First-principles data

In the lab, BAs (F-43m) shows a linear thermal expansion coefficient of 4.2 10⁻⁶/K (cubic), a Grüneisen parameter of 0.82 (295 K, from measured expansion), a heat capacity of 32.382 J/(mol K) (298.15 K) and a standard entropy of 31.5 J/(mol K) (298 K). PBE predicts that c-BAs has a mean linear thermal expansivity at 300 K of 4.346 ×10⁻⁶ K⁻¹, a mean Gruneisen parameter ⟨γ⟩ (300 K) of 0.836, a heat capacity Cp at 300 K of 34.82 J/(mol K) and a S at 298.15 K of 32.04 J/(mol K).
Experiment gives Al (Fm-3m) at ambient pressure a heat capacity of 24.3 J/(mol K) (300 K) and a standard entropy of 28.3 J/(mol K) (298.15 K). Experiment gives Al (fcc, Fm-3m) at ambient pressure a linear thermal expansion coefficient of 23.9 10⁻⁶/K (293 K) and a Grüneisen parameter of 2.17. PET-OMAD-S (machine-learned potential) predicts that Al (at p = 5 GPa) has a mean linear thermal expansivity at 300 K of 15.91 ×10⁻⁶ K⁻¹, a mean Gruneisen parameter ⟨γ⟩ (300 K) of 2.080, a heat capacity Cp at 300 K of 22.93 J/(mol K) and a S at 298.15 K of 24.11 J/(mol K).
PBEsol predicts that Hf3 Ni4 Sn4 Zr1 [P-43m, cubic] has a mean linear thermal expansivity at 300 K of 7.943 ×10⁻⁶ K⁻¹, a mean Gruneisen parameter ⟨γ⟩ (300 K) of 1.562, a heat capacity Cp at 300 K of 285.4 J/(mol K) and a S at 298.15 K of 390.0 J/(mol K).
PBE gives Al6 Li1 Sc1 [Fm-3m, cubic] a mean linear thermal expansivity at 300 K of 16.04 ×10⁻⁶ K⁻¹, a mean Gruneisen parameter ⟨γ⟩ (300 K) of 1.636, a heat capacity Cp at 300 K of 185.36 J/(mol K) and a S at 298.15 K of 200.16 J/(mol K).